compound & symmetry & system & lab value & functional & remark & highest zone-center phonon frequency [cm⁻¹] \\
\hline
HfTi$_3$Mo$_2$Pt$_2$ & I4mm, No. 107 & - & - & r2SCAN meta-GGA & without LO-TO splitting & 298 \\
Ta2W2Mo & I4mm & - & - & PET-OMAD-S (machine-learned potential) & without LO-TO splitting & 236 \\
Sr$_6$Cu$_2$AuBi$_3$ & Immm, No. 71 & - & - & PET-MAD-S 1.6 (machine-learned potential) & without LO-TO splitting & 125 \\
MgP$_2$ & P4$_3$2$_1$2, No. 96 & - & - & r2SCAN meta-GGA & without LO-TO splitting & 464 \\
LaInS$_2$ & R$\bar{3}$m, No. 166 & - & - & MACE-MPA-0 (machine-learned potential) & without LO-TO splitting & 232 \\
RbMnF$_4$·H$_2$O & C2/c, No. 15 & - & - & r2SCAN+U & without LO-TO splitting & 3588 \\
Ag2CrSe2F & Pmmn & - & - & r2SCAN meta-GGA & has imaginary modes; without LO-TO splitting & 271 \\
ZnSbAs & P3m1 & on the lattice of HgSbAs & - & r2SCAN meta-GGA & without LO-TO splitting & 167 \\
AlPS3Se & P1 & -0.8% biaxial strain in the (001) plane & - & r2SCAN meta-GGA & without LO-TO splitting & 539 \\
zircon-type LuVO4 & I41/amd & - & highest zone-centre phonon = 901 cm⁻¹ (Raman) & HSE06 hybrid DFT & without LO-TO splitting & 945 \\
Nb4N5 & I4/m & -0.8% biaxial strain in the (001) plane & - & DFT (PBEsol) & without LO-TO splitting & 689 \\
ZrSiC$_2$ & P3m1, No. 156 & - & - & DFT (PBEsol) & without LO-TO splitting & 766 \\
V3Mn4Ge & R-3m & - & - & MACE-MPA-0 (machine-learned potential) & without LO-TO splitting & 290 \\
SiO$_2$ & I4$_1$/amd, No. 141 & I41/amd starting geometry & SiO2 (rutile (stishovite), P42/mnm): highest zone-centre phonon = 967 cm⁻¹ (Raman scattering) & r2SCAN meta-GGA & without LO-TO splitting & 1259 \\
Sn$_6$Si$_3$Ge & R3m, No. 160 & pressure: 6 GPa & - & N12 & without LO-TO splitting & 394 \\
Pb$_5$Si$_2$C & Cmm2, No. 35 & - & - & DFT (PBEsol) & without LO-TO splitting & 910 \\